DFT results

| Crystal | Symmetry | Case | Method | Volume [Å³/atom] | experiment |
|---|---|---|---|---|---|
| CsAu (caesium auride) | Pm-3m | -1.2% [001] uniaxial strain | PBE+D3(BJ) | 38.2 | unstrained CsAu (Pm-3m): volume = 38.71 Å³/atom (diffraction) |
| delafossite ScCuO2 | R-3m | - | rigid-ion Morse (force field) | 12.7 | volume = 12.75 Å³/atom (diffraction) |
| orthorhombic lanthanum gallium oxide | - | - | DFT-HSE06 | 11.8 | volume = 11.74 Å³/atom (diffraction) |
| Ba$_{2}$WO$_{5}$ | P4mm | - | DFT-r2SCAN | 17.8 | - |
| MoTcO5 | P4/n | - | r2SCAN+U | 12.9 | - |
| LiPd2H | P-3m1 | - | DFT-r2SCAN | 11.3 | - |
| antiperovskite Co$_{3}$InN | - | - | DFT-PBE | 11.4 | - |
| Cs$_{2}$PbVBr$_{6}$ | Fm-3m | - | r2SCAN+U+rVV10 | 34.8 | - |
| Rh$_{2}$FeAl | Fm-3m | - | DFT-r2SCAN | 13.3 | - |
| MoAlN2 | P3m1 | - | DFT-r2SCAN | 11.1 | - |
| ThMnCuSi2 | P42/mmc | - | DFT-PBE | 16.8 | - |
| ordered SrHf$_{0.5}$Ti$_{0.5}$O$_{3}$ | I4/m | - | DFT-PBE | 13.1 | - |
| NaRhPbH$_{6}$ | F-43m | - | DFT-r2SCAN | 11.2 | - |
| CdPb$_{3}$F$_{8}$ | Pm-3m | - | DFT-PBEsol | 15.9 | - |
| Zr$_{13}$Ni$_{3}$Cu$_{17}$Al | P1 | - | DFT-r2SCAN | 15.7 | - |
| Ba$_{3}$WO$_{5}$I$_{2}$ | Imm2 | - | DFT-r2SCAN | 24.7 | - |